r2SCAN+rVV10 with HSE06 band edges run on monoclinic AsCd2P3Sn2 [C2, monoclinic], Sb at the Sn position, in the growth regime where the defect forms most readily finished: defect formation energy at the valence band maximum (q = +1) = 0.32 eV, defect formation energy at the valence band maximum (q = 0) = 1.28 eV
WC run on triclinic MoTi5 [P-1, triclinic] (remark: doubtful: it includes the strain energy of another functional's geometry) finished: formation enthalpy = -0.03 eV per atom
DFT (r2SCAN) run on cubic GaMo6Ru [Pm-3, cubic] finished: unscreened Drude plasma energy = 3.63 eV, solar energy absorption of an opaque layer = 33 %, visible light transmittance of a 10 nm film = 9 %, average interband dielectric loss factor ε″ over the 800–2500 nm band = 64
HSE06+D3(BJ) run on Hf3Ta2S5Se5 [P3m1], As substituting for S (site 1 of 5), 1 in 15 finished: ΔE_sub = 1.54 eV
r2SCAN+rVV10 run on SrCa3Te4 [Cmmm] finished: strontium phonon band centre = 115 cm^-1, calcium phonon band centre = 155 cm^-1, tellurium phonon band centre = 92 cm^-1
rVV10 run on monoclinic Sb6Se2Te7 [Cm, monoclinic], freestanding sheet, 2-layer slab finished: cleavage energy = 0.44 J m-2
DFT (PBE) run on crednerite CuMnO2 finished: average volume per atom = 11.8 Å^3/atom; vs observed: volume 11.38 Å³/atom (diffraction)
r2SCAN+rVV10 with HSE06 band edges run on P6/mmm TaB2(10-11) on R-3c Cr2O3(0001) (remark: this method failed a lab check: a barrier's change between two metals on one substrate) finished: φ_Bn = 2.12 eV, φ_Bp = 2.43 eV
DFT (r2SCAN) run on rhombohedral Al4As4SZn [R3m, rhombohedral], +1.6% isotropic strain within the (0001) plane (remark: without LO-TO splitting) finished: maximum zone-center phonon frequency (no LO-TO splitting) = 448 cm^-1
DFT (r2SCAN) run on tetragonal Al2BeTe4 [I-4, tetragonal] finished: average volume per atom = 29.2 Å^3/atom
DFT (r2SCAN) run on LaMn2Ge2 [I4/mmm] finished: calculated bandgap = 0.00 eV
DFT (r2SCAN) run on orthorhombic BBe2HO4 [Pbca, orthorhombic] finished: electronic contribution to the dielectric constant = 2.54, ionic dielectric constant = 2.15, refractive index (RI) = 1.59, birefringence = 0.074, normal-incidence reflectivity from ε_∞ = 0.052, electronic contribution to the polarizability = 5.31 Å³ per formula unit; vs observed: refractive index 1.587 (hambergite, at 589 nm, mean of principal indices), size of the birefringence 0.072 (hambergite, single crystal, at 589 nm, natural mineral)
r2SCAN+rVV10 run on monoclinic Ca3PSb [Cm, monoclinic] finished: distance to the convex hull = 60 meV atom⁻¹, cohesion energy = 3.82 eV per atom, density ρ = 2.92 g cm⁻³, formation enthalpy with spin-orbit coupling = -1.228 eV per atom
DFT (r2SCAN) run on tetragonal Ga3Os [P42/mnm, tetragonal], self-trapped electron polaron (remark: no self-trapped carrier was found) finished: E_ST = 0.00 eV
HSE12s run on rhombohedral Rh3V [R-3m, rhombohedral] finished: DOS near E_F (about ±0.4 eV) = 0.435 states/eV per atom
hybrid DFT (HSE06) run on monoclinic F5SrY [C2/c, monoclinic], interstitial F finished: (+1/0) donor level above the valence band = 0.80 eV, (+1/0) donor level below the conduction band = 8.69 eV, (0/-1) acceptor level above the valence band = 2.04 eV, (0/-1) acceptor level below the conduction band = 7.45 eV
DFT (r2SCAN) run on Ta2FeIr9 [P4/mmm] finished: slope of ln(magnetic moment) vs. ln(volume) = 0.67, modulus of hydrostatic compression = 332 GPa
r2SCAN+rVV10 run on trigonal Al3As4GaGe4O24 [P-3, trigonal] finished: m*_DOS,e = 0.34 mₑ, m*_DOS,h = 5.88 mₑ, minimum CB to CB+1 separation ΔE_min around the CBM = 0.70 eV, lightest principal electron mass = 0.31 mₑ, electron effective mass in the heaviest direction = 0.47 mₑ, magnitude of the exchange splitting of the conduction band edge = 0.00 eV
DFT (r2SCAN) run on cubic Al2La3Ni6 [Im-3m, cubic] finished: K_0 = 83 GPa
DFT (r2SCAN) run on monoclinic Ge3Sr3Zn [C2/m, monoclinic] finished: electric field gradient (EFG) V_zz at zinc nuclei = -1.98 ×10²¹ V/m², Zn quadrupolar asymmetry parameter η_Q = 0.51, absolute value of the nuclear quadrupole coupling constant of zinc = 5.83 MHz, highest nuclear quadrupole resonance frequency of zinc = 1.67 MHz
DFT-LDA run on monoclinic HfO8Si2Sn [P2/m, monoclinic] finished: average volume per atom = 9.8 Å^3/atom
HSE06+D3(BJ) run on monoclinic Al2InS2Se [C2/m, monoclinic] finished: average volume per atom = 23.4 Å^3/atom
DFT (r2SCAN) run on rhombohedral AlCrFeMn [R3m, rhombohedral] finished: plasma energy = 2.11 eV, RMS Fermi velocity = 2.07 ×10⁵ m/s, figure of merit ρ_0λ = 26.1 ×10⁻¹⁶ Ω m², lowest Drude plasma frequency = 0.88 eV, maximum Drude plasma frequency = 2.51 eV, ρ × λ (best axis) = 19.0 ×10⁻¹⁶ Ω m²
DFT (r2SCAN) run on tetragonal CoGa2Ti2 [I41/amd, tetragonal] finished: slope of ln(magnetic moment) vs. ln(volume) = 3.58, modulus of hydrostatic compression = 140 GPa